DFT results

We ran DFT-PBEsol on TiTaNbN3 in P3m1 (at 3 GPa) and found that its volume is 10.0 A^3/atom.

When Fe2Y in #227 is calculated with DFT-PBEsol, the volume is 15.0 A^3/atom.

When Mn6ScSi6 in #191 is calculated with DFT-r2SCAN, the volume is 13.0 A^3/atom.

We ran r²SCAN+rVV10 on PdCuRbS5 in #11 and found that its volume is 21.6 A^3/atom.

When GaNi9Sc2 in #123 ((001) in-plane biaxial strain of -1.2%) is calculated with DFT (LDA) (remark: doubtful), the volume is 11.3 A^3/atom.

We ran PET-OMAD-S (machine-learned potential) on rhombohedral potassium iodate in #160 and found that its volume is 16.9 A^3/atom. Experiment gives KIO3 (P1) a volume of 17.76 Å³/atom (diffraction).

We ran r²SCAN+U on TaTiCoO6 in #102 and found that its volume is 10.3 A^3/atom.

When tungsten sulfide selenide (WSeS) in #44 is calculated with r²SCAN+D3(BJ), the volume is 19.3 A^3/atom.